Formula & Symmetry & Case & Functional & Remark & Result & expt. \\
\hline
bismuth tin oxide (Bi$_{12}$SnO$_{20}$) & I23 & sulfur dopant on an oxygen site (S$_{O}$) (3-fold site), 1-in-20 replacement & HSE06 & - & theoretical largest eigenvalue gap in the neighborhood of the Fermi level 3.303 eV; theoretical E$_{LUMO}$ − E$_{HOMO}$ 3.303 eV & undoped Bi12SnO20 (I23): band gap = 2.86 eV (powder, 295 K, diffuse reflectance) \\
Pd (111) bonded to SrO-terminated SrTiO$_3$ (001) (cubic perovskite type) & - & - & r²SCAN+rVV10 & this method failed a lab check: a work of adhesion's change between two substrates & reversible work per unit area to separate the interface into two free surfaces 1.03 J/m²; work of adhesion W$_{ad}$ (at most 2γ_metal) 1.03 J/m²; equilibrium wetting angle θ$_{eq}$ 117 degrees & - \\
SrMg2N2 & P-3m1 & Mg vacancy & HSE06 & - & (−1/−2) defect level above the top of the valence band 0.85 eV; (−1/−2) defect level below the bottom of the conduction band 2.06 eV & - \\
MgTaAu6 & P4/mmm & +1.2% biaxial strain in the (100) plane & PET-MAD-S 1.6 (machine-learned potential) & - & V/N 18 Å^3/atom & - \\
CdC12N2H10Br2 & P-1 & - & r²SCAN+rVV10 & - & band gap pressure coefficient -120 meV/GPa; theoretical band gap volume deformation potential 1.92 eV; theoretical slope of the minimum direct gap vs. ln(V/V$_0$) 1.91 eV; bulk modulus under hydrostatic loading 15.9 GPa & - \\
C7H3KN2O6 & C2/c & - & r²SCAN and r²SCAN+rVV10 & - & wavenumber of the highest-lying longitudinal polar phonon 3220 1/cm & - \\
Sc$_3$RhGa$_3$Sn$_2$ intermetallic & P$\bar{6}$2m & - & r2SCAN & - & Bader volume averaged over Sc sites 12.3 Å^3; Bader volume averaged over Rh sites 22.0 Å^3; Bader volume averaged over Ga sites 18.0 Å^3; Bader volume averaged over Sn sites 30.9 Å^3 & - \\
BaSe$_2$S & P$\bar{4}$2$_1$m & - & r²SCAN+rVV10 and r²SCAN & - & piezoelectric stress coefficient e$_{33}$ maximized over crystal orientation 0.37 C/m²; maximum longitudinal piezoelectric strain coefficient 6.5 pC/N; highest piezoelectric d constant for shear deformation 12.2 pC/N; magnitude of d$_h$ 0.0 pC/N; maximum g$_{33}$ over all directions 58.6 mV m/N; maximum piezoelectric coupling k² for the thickness mode 1.7 % & - \\
Y2NiRhAl4 & Amm2 & - & r2SCAN & - & plasma energy 3.76 eV; root mean square (RMS) electron velocity on the Fermi surface 4.15 ×10⁵ m/s; ρ$_{0λ}$ product 15.8 ×10⁻¹⁶ Ω m²; minimum plasma frequency 2.96 eV; plasma frequency along the direction where it is highest 4.58 eV; ρλ product along the best axis 11.4 ×10⁻¹⁶ Ω m² & - \\
TiW intermetallic & Cmme & (010) surface, slab thickness = 4.5 Å & r2SCAN & - & density of states within about 0.2 eV of the Fermi energy 1.681 states/eV per atom & - \\
β-cuprous aluminum chloride & - & T/K = 300 & r²SCAN+rVV10 & - & κ$_L$,a 0.49 W m-1 K-1; lattice thermal conductivity along the b axis 0.46 W m-1 K-1; κ$_L$ along c 0.63 W m-1 K-1 & - \\
Ni3AgN & Pm-3m & - & r²SCAN+rVV10 & - & net magnetization 0.2 Bohr magnetons per atom & - \\
ordered Y$_3$PSe$_{1.5}$S$_{0.5}$ & C2/m & - & r2SCAN & - & main component V$_{zz}$ of the EFG tensor at P 0.26 ×10²¹ V/m²; electric field gradient asymmetry η at the phosphorus nucleus 0.62; main component V$_{zz}$ of the EFG tensor at S -0.37 ×10²¹ V/m²; electric field gradient asymmetry η at the sulfur nucleus 0.02; magnitude of the S quadrupole coupling constant 0.623 MHz; highest zero-field quadrupole resonance frequency of the S nuclei 0.311 MHz & - \\
Y$_6$AsP$_2$Te$_3$(131) & C2/m & 3 Y termination above AsP$_2$Te$_3$ & r²SCAN+rVV10 & - & surface energy γ 0.8 J/m² & - \\
NiSiAsO & P4/nmm & - & r2SCAN & - & Im ε$_{inter}$ at ħω = 3 eV 13; Im ε$_{inter}$ at ħω = 5 eV 5.5 & - \\
Ca$_5$AgAl$_2$ intermetallic & I4/mcm & - & r2SCAN & - & density of states at the Fermi energy 0.73 per eV per atom & - \\
La2Ti3O9 & C2/m & electrons & HSE06 + spin-orbit coupling & - & S (300 K, doping 1e+18 cm⁻³) -532 μV/K; S (300 K, doping 1e+19 cm⁻³) -334 μV/K; S (300 K, doping 1e+20 cm⁻³) -146 μV/K; S (300 K, doping 1e+21 cm⁻³) -34 μV/K & - \\
niobium cobalt aluminum antimonide (Nb$_2$Co$_2$AlSb) & I$\bar{4}$2d & - & r2SCAN & - & Nb-projected ⟨ω$_{ph}$⟩ 193 1/cm; Co-projected ⟨ω$_{ph}$⟩ 236 1/cm; Al-projected ⟨ω$_{ph}$⟩ 307 1/cm; Sb-projected ⟨ω$_{ph}$⟩ 169 1/cm & - \\
BaAu$_2$GaAl intermetallic & P4/nmm & - & r2SCAN & - & Re ε$_r$ at 633 nm wavelength -16; absorptive part ε$_2$ of the complex permittivity for 633 nm light 18 & - \\
HfSnPtS6 & P3m1 & - & SevenNet-0 (machine-learned potential) & doubtful: it includes the strain energy of another functional's geometry & heat of formation -0.7 eV/atom & - \\
tantalum vanadium sulfide (Ta$_4$VS$_8$) & P6$_3$/mmc & - & r2SCAN & - & Ta 5d orbital occupancy per atom 4.0; V 3d orbital occupancy per atom 3.7; V 3d-band center vs. E$_F$ (occupied states) -2.13 eV; S 3p orbital occupancy per atom 4.5; S 3p-band center vs. E$_F$ (occupied states) -4.04 eV & - \\
AcHICl & R3m & at 300 K & r²SCAN+rVV10 & - & lattice contribution to the thermal conductivity along a within one grain of size 100 nm 3.8 W m-1 K-1; lattice contribution to the thermal conductivity along b within one grain of size 100 nm 3.8 W m-1 K-1; lattice thermal conductivity κ$_L$ of an individual 100 nm crystallite along the c axis 0.45 W m-1 K-1 & - \\
YScTi2B8 & P6/mmm & - & r2SCAN & - & V/N 10 Å^3/atom & - \\
calcium ytterbium selenide (CaYbSe$_2$) & R$\bar{3}$m & - & HSE06 & - & theoretical bandgap energy 1.6 eV & - \\